First-principles data

Task: estimate the HSE06 result for tetragonal Cs₂PbCl₂At₂ (100) (space group I4/mmm, tetragonal) (14.1 Å film).
Answer: computed minimum vertical band gap 3.036 eV

Task: estimate the PBE0-1/3 result for monoclinic InAl₃AsSb₃ (space group Cm, monoclinic) (at 1 GPa).
Answer: computed minimum vertical band gap 2.114 eV

Q: What does DD-PBE0 give for tetragonal RbCoC₄O₄ (space group I4̄, tetragonal) (on the lattice of CsCoC4O4)?
A: The computed minimum vertical band gap is 6.940 eV.

Q: What does r2SCANh give for LiH3O2 (space group C2/m) (-1.5% biaxial strain in the (001) plane)?
A: The computed minimum vertical band gap is 6.753 eV.

Q: What does PBEsol give for rhombohedral MgSc₂HfO₆ (space group R3̄, rhombohedral)?
A: The computed minimum vertical band gap is 4.750 eV.

Q: What does DD-RSH-CAM give for monoclinic HgCN₂ (space group P2₁/c, monoclinic)?
A: The computed minimum vertical band gap is 4.229 eV.

Q: What does HSE06+D3 give for monoclinic C₃N₂H₄I (space group C2/m, monoclinic)?
A: The computed minimum vertical band gap is 3.865 eV.

Task: estimate the GW (G0W0 from r2SCAN) result for monoclinic InSb₃S₃Te₃ (space group Pm, monoclinic).
Answer: computed minimum vertical band gap 0.931 eV

Task: estimate the HSE06 result for orthorhombic La₂WN₄ (space group Fddd, orthorhombic).
Answer: computed minimum vertical band gap 2.617 eV

Task: estimate the PBEsol result for the (100) surface of CsKPdH4 (space group I-4m2) (15.2 Å film).
Answer: computed minimum vertical band gap 2.587 eV

Task: estimate the GW (G0W0 from PBE) result for Li3N (space group P6/mmm) (-2% biaxial strain in the (0001) plane).
Answer: computed minimum vertical band gap 2.009 eV

Task: estimate the AM05 result for rhombohedral Ca₃SiO₅ (-1.2% biaxial strain in the (10-10) plane).
Answer: computed minimum vertical band gap 3.415 eV

In the lab, UO3 (P21) shows a band gap of 2.17 eV (experimental value quoted from Idriss).
Q: What does HISS give for hexagonal UO₃ (space group P6/mmm, hexagonal)?
A: The computed minimum vertical band gap is 2.507 eV and the median of the energy distribution of optical transitions is 5.952 eV.

Task: estimate the DSH+SOC result for tetragonal ordered PbS₀.₄Se₀.₆ (space group I4/mmm, tetragonal) (+3% biaxial strain in the (001) plane).
Answer: computed minimum vertical band gap 0.343 eV

Q: What does HSE06 give for Cd2Al2SiGeO8F2 (space group C2)?
A: The computed minimum vertical band gap is 4.451 eV.

Task: estimate the HSE06 result for Cd2Hg2Zn3Te7 (space group R3m).
Answer: computed minimum vertical band gap 1.006 eV